Computed values

With PBEsol, we obtain for L10 PdPt a bulk modulus of 252 GPa.
With PBEsol, we obtain for L12 AgAu3 a bulk modulus of 161 GPa.
With PBEsol, we obtain for Sc2GaN3 [I4/mmm] (-1.5% uniaxial strain along [001]) a bulk modulus of 216 GPa.
Calculations on YGaN2 [P3m1] with PET-OMat-S (machine-learned potential) yield a bulk modulus of 121 GPa.
Calculations on NaAu3Tl2As2 [R3m] (no spin) with r²SCAN+rVV10 yield a bulk modulus of 40 GPa.
Calculations on HfZrTiGeO8 [Pmmm] with MACE-MPA-0 (machine-learned potential) yield a bulk modulus of 201 GPa.
In the lab, BAs (zinc blende, F-43m) at ambient pressure shows a bulk modulus of 148 GPa. With PBE, we obtain for cubic BAs [F-43m] (at 9 GPa) a bulk modulus of 168 GPa.
Calculations on BaTm2NiO5 [Immm] with PBE yield a bulk modulus of 139 GPa.